1. platinum pernitride (Pa3̄, no. 205), Pt-site vanadium, 1 out of 8: MN15 theoretical max. energy gap near EF 1.980 eV, theoretical ε(lowest unoccupied) − ε(highest occupied) 0.000 eV, largest atomic spin magnetic moment 1.832 Bohr magnetons
2. KTlCl₂ (R3̄m, no. 166): DD-r²SCANH theoretical max. energy gap near EF 6.202 eV, theoretical ε(lowest unoccupied) − ε(highest occupied) 6.202 eV
3. half-Heusler TiIrAs: evGW0@r²SCAN theoretical max. energy gap near EF 0.887 eV, theoretical ε(lowest unoccupied) − ε(highest occupied) 0.887 eV
4. GeCu₂O₄ (Fddd, no. 70): revPBE0 theoretical max. energy gap near EF 4.040 eV, theoretical ε(lowest unoccupied) − ε(highest occupied) 4.040 eV, largest atomic spin magnetic moment 0.768 Bohr magnetons; vs expt.: GeCu2O4 (I41/amd): ordered moment 0.89 μB (for Cu, roughly, at 2 K, by neutron diffraction, on a powder)
5. zinc oxide (P3m1, no. 156): PBEsol+D3(BJ) theoretical max. energy gap near EF 0.653 eV, theoretical ε(lowest unoccupied) − ε(highest occupied) 0.653 eV; vs expt.: ZnO (phase not stated): band gap 3.2 eV (probably optical gap)
6. MgZn₂S₂Te (Imm2, no. 44): LDA (VWN) theoretical max. energy gap near EF 0.934 eV, theoretical ε(lowest unoccupied) − ε(highest occupied) 0.934 eV
7. KBa₂TlI₆ (R3, no. 146), Ba-site Na (Na_Ba) (site 1 of 2), 1 out of 8: HSE06 theoretical max. energy gap near EF 3.876 eV, theoretical ε(lowest unoccupied) − ε(highest occupied) 0.644 eV, M_tot per cell 1 Bohr magnetons, largest atomic spin magnetic moment 0.254 Bohr magnetons
8. InSb₅Te₉ (P3m1, no. 156), neutral In-on-Sb antisite defect (In_Sb) (site 3 of 5), 45-atom host supercell: B3LYP theoretical max. energy gap near EF 0.780 eV, theoretical ε(lowest unoccupied) − ε(highest occupied) 0.780 eV